Laboratory data

ThNi2P2 (Pnma, 20 atoms per cell, Guinier powder X-ray diffraction) by measurement -> unit cell volume 317.2 Å³
PrPdSb (P63mc, Z = 2, Guinier X-ray powder diffraction) by measurement -> unit cell volume 142.2 Å³
Ta3N5 (Cmcm, Z = 4, diffraction) by measurement -> unit cell volume 410.1 Å³
Mo3Sb7 (cubic Ir3Ge7-type, Im-3m, Z = 4, 300 K, powder X-ray diffraction) by measurement -> unit cell volume 876.2 Å³
TbRhSn (Fe2P type, P-62m, Z = 3, X-ray diffraction) by measurement -> unit cell volume 187 Å³
Ba2TiGe2O8 (fresnoite type, P4bm, Z = 2, X-ray powder diffraction) by measurement -> unit cell volume 404.6 Å³
SrNdCuS3 (Eu2CuS3 type, orthorhombic, Pnma, 24 atoms per cell, single crystal, Pnma setting, single-crystal XRD) by measurement -> unit cell volume 546 Å³
ZnS (4H, P63mc, 8 atoms per cell) by measurement -> unit cell volume 157.7 Å³
URe2 (MgZn2 type, P63/mmc, 12 atoms per cell, high-temperature form, above 180 C) by measurement -> unit cell volume 217.3 Å³
C6H7O5N (P-1, Z = 4, 273 K, diffraction) by measurement -> unit cell volume 713.9 Å³
Fe2CuO4 (cubic spinel, Fd-3m, Z = 8, quenched from 1000 °C) by measurement -> unit cell volume 590.6 Å³
LuCoC2 (orthorhombic CeNiC2-type, Amm2, Z = 2, 298 K, Amm2 setting, single crystal XRD) by measurement -> unit cell volume 92.07 Å³
Mg2SiO4 (Pnma, 28 atoms per cell, 295 K, diffraction) by measurement -> unit cell volume 290.3 Å³
Cu (fcc, Fm-3m, 4 atoms per cell) by measurement -> unit cell volume 47.44 Å³
C7H5N (Pc, 26 atoms per cell, 135 K, diffraction) by measurement -> unit cell volume 278.8 Å³
NaCa3C2O7F3 (P32, 48 atoms per cell, diffraction) by measurement -> unit cell volume 589.4 Å³